## lanthanum oxytelluride [No. 139]
BLYP results
length of lattice vector a: 4.199 Å
c lattice constant: 13.503 Å
experiment: a = 4.123, c = 13.096 Å (X-ray diffraction)

## montroydite (HgO) [Pnma], -1.5% uniaxial strain along [100]
r²SCAN+D3(BJ) results
length of lattice vector a: 6.586 Å
cell parameter along the b axis: 5.515 Å
c lattice constant: 3.568 Å
ρ: 11.10 g cm⁻³
⟨dNN⟩: 2.054 Å
shortest O nearest-neighbour distance: 2.054 Å
experiment: HgO (Pnma): a = 6.612, b = 5.52, c = 3.521 Å (on the paper's own axes); unstrained HgO (montroydite, Pnma): density = 11.1 g/cm³

## Al5AsN4 [No. 8]
r²SCAN results
length of lattice vector a: 5.538 Å
cell parameter along the b axis: 16.78 Å
c lattice constant: 3.195 Å

## S4Sn3Te4Ti [No. 5], (100) biaxial strain, ε = -0.75%
r²SCAN results
length of lattice vector a: 12.99 Å
cell parameter along the b axis: 7.741 Å
c lattice constant: 7.663 Å
ρ: 5.189 g cm⁻³
⟨dNN⟩: 2.627 Å
shortest S nearest-neighbour distance: 2.405 Å

## rock-salt SrSe [Fm-3m]
B3LYP results
length of lattice vector a: 6.350 Å
experiment: a = 6.24 Å (NaCl type)

## Mo [Im-3m], +0.8% biaxial strain in the (111) plane
r²SCAN results
length of lattice vector a: 3.159 Å
ρ: 10.11 g cm⁻³
⟨dNN⟩: 2.708 Å
shortest Mo nearest-neighbour distance: 2.708 Å
longest Mo bond length in the first coordination shell: 2.745 Å
ε⊥ (normal to the (111) plane): -0.715 %
experiment: unstrained Mo (bcc, Im-3m): a = 3.14 Å (293 K), density = 10.28 g/cm³ (293 K)

## Ti2NbAl5 intermetallic [No. 25]
r²SCAN results
length of lattice vector a: 3.901 Å
cell parameter along the b axis: 4.017 Å
c lattice constant: 8.135 Å
ρ: 4.214 g cm⁻³
⟨dNN⟩: 2.749 Å

## ordered SnSe0.5Te0.5, two-dimensional (2D) nanosheet
HSE results
length of lattice vector a: 4.345 Å
cell parameter along the b axis: 4.649 Å
⟨dNN⟩: 2.780 Å
distance between the outermost atomic planes: 2.865 Å
shortest Te nearest-neighbour distance: 2.903 Å
longest Te bond length in the first coordination shell: 3.353 Å

## Ge2IrNi3Si2 [No. 6], uniaxial strain ε = +1.2% along [001]
r²SCAN results
length of lattice vector a: 5.274 Å
cell parameter along the b axis: 3.390 Å
c lattice constant: 5.962 Å
ρ: 8.877 g cm⁻³
⟨dNN⟩: 2.336 Å
shortest Ni nearest-neighbour distance: 2.273 Å

## MgMnSn4 intermetallic [No. 69]
GGA-PBEsol results
length of lattice vector a: 9.496 Å
cell parameter along the b axis: 9.501 Å
c lattice constant: 11.37 Å

## Nb2O5 [C2/m]
HSE results
length of lattice vector a: 8.447 Å
cell parameter along the b axis: 6.668 Å
c lattice constant: 5.717 Å
ρ: 3.573 g cm⁻³
⟨dNN⟩: 1.843 Å
conventional unit cell angle β: 129.9 °
experiment: Nb2O5 (phase not stated): density = 4.5 g/cm³

## spinel FeO4V2
r²SCAN+rVV10 results
length of lattice vector a: 8.354 Å
experiment: a = 8.49 Å (H1_1 (spinel type), diffraction)